{"formula": "C18H18O2S2", "sg": "P21/c", "xc": "r2SCAN+rVV10", "ΔE_hull [meV atom⁻¹]": 146, "atomisation energy per atom [eV/atom]": 4.94, "density ρ [g/cm3]": 1.41}
{"formula": "Sc4In2O", "sg": "I4/mmm", "xc": "r2SCAN", "ρ × λ (worst axis) [×10⁻¹⁶ Ω m²]": 125}
{"formula": "ScGaSi", "sg": "C2/m", "xc": "r2SCAN", "Sc-3d N(E_F) per eV per Sc atom": 0.45, "Ga-4s N(E_F) per eV per Ga atom": 0.032, "Ga-4p N(E_F) per eV per Ga atom": 0.18, "Si-3p N(E_F) per eV per Si atom": 0.092}
{"formula": "AlP3", "sg": "R-3m", "xc": "r2SCAN", "elastic stiffness C11 [GPa]": 179, "elastic stiffness C12 [GPa]": 50.9, "elastic stiffness C13 [GPa]": 33.1, "elastic stiffness C33 [GPa]": 105, "elastic stiffness C44 [GPa]": 24.6, "elastic stiffness C14 [GPa]": -2.7}
{"formula": "AlB2-type TiB2", "sg": "P6/mmm", "xc": "r2SCAN+D3", "aggregate shear modulus [GPa]": 276, "aggregate Young's modulus [GPa]": 617, "isotropic Poisson's ratio": 0.117, "elastic stiffness coefficient c11 [GPa]": 696, "elastic stiffness coefficient c12 [GPa]": 66.6, "elastic stiffness coefficient c13 [GPa]": 109, "experimental value": "shear modulus 230 GPa (300 K), Young's modulus 560 GPa (ceramic, >95% dense), Poisson's ratio 0.11 (polycrystal), C11 690 GPa (single crystal), C12 48.98 GPa (single crystal, 300 K), C13 95.25 GPa (single crystal, 300 K)"}
{"formula": "Ca4P6O19", "sg": "P-1", "xc": "r2SCAN", "elastic stiffness C24 [GPa]": -5.3, "elastic stiffness C25 [GPa]": 0.3, "elastic stiffness C26 [GPa]": -2.6, "elastic stiffness C34 [GPa]": 1.6, "elastic stiffness C35 [GPa]": 3.6, "elastic stiffness C36 [GPa]": 7.2}
{"formula": "HfPd5Au6", "sg": "Immm", "xc": "r2SCAN", "ρ × λ (worst axis) [×10⁻¹⁶ Ω m²]": 16.8}
{"formula": "GaTiTaO6", "sg": "P4_2nm", "xc": "DD-r2SCANH with spin-orbit coupling", "theoretical E_gap [eV]": 3.99}
{"formula": "MgHg2Zn3Te6", "sg": "Pmm2", "case": "at 1 GPa", "xc": "HSE06", "cell parameter a [Å]": 4.443, "b-axis lattice constant [Å]": 4.448, "lattice parameter c [Å]": 18.90, "density ρ [g/cm3]": 6.166, "average nearest-neighbor distance ⟨d_NN⟩ [Å]": 2.700, "d_min(Te–first shell) [Å]": 2.658}
{"formula": "cassiterite (SnO2)", "case": "complex of aluminum replacing tin and nitrogen replacing oxygen", "xc": "HSE06", "remark": "N_O(+4) may not be converged; the host may rearrange around N_O(+4)", "association energy ((Al_Sn–N_O)^{4+} formed from Al_Sn^{0} + N_O^{4+}, energy cost of separating the pair) [eV]": 4.49}
{"formula": "Y2VPO8", "sg": "I-4m2", "case": "sulfur replacing oxygen (next to 1 P), substituted fraction x = 1/24", "xc": "rev-vdW-DF2", "theoretical largest E_g near the Fermi energy [eV]": 2.352, "theoretical occupied-unoccupied gap [eV]": 2.352}
{"formula": "Fe3Pt", "sg": "Pm-3n", "xc": "r2SCAN", "remark": "metallic, and in good metals electrons carry most of the heat", "ratio of bulk to shear moduli (K/G)": 2.16, "longitudinal elastic wave velocity (v_l) [km/s]": 5.22, "shear sound velocity [km/s]": 2.79, "average acoustic velocity [km/s]": 3.12, "Debye temperature [K]": 393, "minimum lattice thermal conductivity [W m-1 K-1]": 1.1}
{"formula": "YSc5N6", "sg": "C2/m", "xc": "r2SCAN+SOC", "remark": "The undoped crystal's own electrons and holes change the coefficient by 10 μV/K or more up to 10¹⁹ per cm³ at 600 K and up to 10²⁰ at 900 K, and the second set's often at heavier doping and lower temperature too. Those values, of which some even have their sign reversed, hang on the gap, and on giving electrons and holes the same relaxation time. r2SCAN usually makes a gap too narrow. HSE06 gives these bands a gap of 0.94 eV", "relaxation-time-normalized electrical conductivity of the undoped crystal at 300 K [×10¹⁸ per Ω m s]": 0.0021, "relaxation-time-normalized electrical conductivity of the undoped crystal at 600 K [×10¹⁸ per Ω m s]": 0.23, "relaxation-time-normalized electrical conductivity of the undoped crystal at 900 K [×10¹⁸ per Ω m s]": 1.4}
{"formula": "InF3", "sg": "R-3c", "case": "samarium replacing indium, at the defect's most favorable μ limit", "xc": "r2SCAN with HSE06 band edges", "formation energy (charge +1, Fermi level at VBM) [eV]": -1.17, "formation energy (charge 0, Fermi level at VBM) [eV]": 0.82}
{"formula": "rhenium(0001) on top of N-terminated ditantalum nitride (0001)", "xc": "r2SCAN+rVV10", "ideal work of separation [J m-2]": 3.30, "min(W_sep, 2γ_metal) [J m-2]": 3.30, "wetting angle [degrees]": 88.4, "interface spacing [Å]": 1.44}
{"formula": "Ag2TiTeO6", "sg": "R3", "xc": "r2SCAN", "highest linear electro-optical (Pockels) coefficient [pm/V]": 4.44, "(n³r)_max [pm/V]": 53.3, "max. EO figure of merit n³r/ε_r (ε_r parallel to the field) [pm/V]": 3.38}